Calculated properties

r²SCAN with HSE06's shift run on non-crystalline germanium-arsenic-selenium (27 at.% Ge, 39 at.% As and 34 at.% Se) (remark: a learned potential made the glass) finished: refractive index at 1550 nm = 3.403
r2SCAN run on MnFe2 [I4_1/amd] finished: energy of formation = 0.10 eV per atom
LAK run on B-type Sm2O3 finished: lattice constant a = 14.454 Å, lattice constant b = 3.642 Å, lattice constant c = 8.944 Å, cell angle β = 100.22 degrees [experiment: a = 14.16, b = 3.621, c = 8.84 Å (powder X-ray diffraction, on the paper's own axes)]
r2SCAN run on ordered SrCd0.5Zn0.5OSe [P3m1] finished: nearest neighbours (Zn–O) = 1.88 Å, nearest neighbours (Cd–O) = 2.13 Å, nearest neighbours (Sr–O) = 2.45 Å, nearest neighbours (Zn–Se) = 2.52 Å, nearest neighbours (Cd–Se) = 2.64 Å